First-principles data

| Compound | Space group | System | Method | Remark | Result | measured |
|---|---|---|---|---|---|---|
| CaCl2 | P42/mnm | electron transport | r²SCAN + spin-orbit coupling | - | peak relaxation-time-normalized power factor at 300 K with S at least 100 μV K⁻¹ in absolute value 4.3 ×10¹⁰ W/(m K² s) | - |
| Sn2Ge | R3m | - | r2SCAN | - | average volume per atom 31 Å3/atom | - |
| SiO2(101) [I-42d]/cubic GaN(110) stack | - | - | r²SCAN+rVV10 | - | closest atomic contact across the interface 1.75 Å | - |
| zircon ScVO4 | - | +3% (001) biaxial strain, out-of-plane dimension fixed | HSE06 | - | calculated E_gap 4.2 eV | unstrained ScVO4 (I41/amd): optical gap 3.49 eV (77 K, lowest band of the luminescence excitation spectrum) |
| CdZn2S2Se | P63mc | - | SevenNet-l3i5 (machine-learned potential) | - | average volume per atom 23 Å3/atom | - |
| cubic ZrN | - | [001], [110] shear strain component = +6.75% | WC | - | density of states within about 0.2 eV of the Fermi energy 0.321 states/eV per atom; mean magnitude of the group velocity on the Fermi surface 10.04 10⁵ m/s | - |
| Li2MnZrSe4 | P2/m | AFM, alternating (100) planes | r2SCAN | - | calculated E_gap 0.2 eV | - |
| alpha-YSF | P4/nmm | electron transport | r²SCAN + spin-orbit coupling | - | thermoelectric power (TEP) at 600 K with doping of 1e+18 per cubic centimetre -483 uV/K; thermoelectric power (TEP) at 600 K with doping of 1e+19 per cubic centimetre -287 uV/K; thermoelectric power (TEP) at 600 K with doping of 1e+20 per cubic centimetre -116 uV/K | - |
| Cu4FeGe2S7 | C2 | at 300 K | r2SCAN | - | cubic force at classical thermal amplitudes (% of harmonic) 21; percentage contribution of four-phonon processes to the scattering of heat-carrying phonons 12 | - |
| Ti2Ni2AlSb | I-42d | - | r2SCAN | - | n-type DOS effective mass 1.6 mₑ; CB effective density of states at 300 K 5.1e+19 cm^-3; energy separation between the two lowest conduction bands 0.00 eV; hole effective mass 2.3 mₑ; m*_DOS,h 10 mₑ; effective valence band density of states (300 K) 8.2e+20 cm^-3 | - |
| K2PtF4 | P4/mmm | - | PBEsol | - | bulk modulus K 23 GPa | - |
| Li2AgSbBr6 | R3 | - | r²SCAN+rVV10 | - | average net Bader charge per Li atom 0.91 e; average net Bader charge per Ag atom 0.55 e; average net Bader charge per Sb atom 1.42 e; average net Bader charge per Br atom -0.63 e | - |
| amorphous Sb28Te20Se52 | - | - | r²SCAN+rVV10 | a learned potential made the glass | harmonic heat capacity at 500 K 0.245 J/(g K); harmonic heat capacity at 600 K 0.246 J/(g K) | - |
| CeRhIn | P-62m | -1.5% biaxial strain in the (0001) plane | r2SCAN | - | density of states within about 0.2 eV of the Fermi energy 1.391 states/eV per atom; energy relative to the unstrained structure 3.782 meV per atom; average in-plane normal stress (+ tensile, − compressive) -1.342 GPa | - |
| NiAlCrO4 | P4122 | - | r²SCAN+U and HSE06 | - | strongest infrared line wavenumber 666 cm⁻¹; IIR of the strongest band 1291 km/mol; infrared intensity sum 4853 km/mol; maximum polar LO phonon wavenumber 825 cm⁻¹ | - |
| Ir(110)/SrNiF6(11-20) stack | - | - | r²SCAN+rVV10 | - | closest atomic contact across the interface 2.00 Å; dipole-induced potential shift at the interface -2.51 eV | - |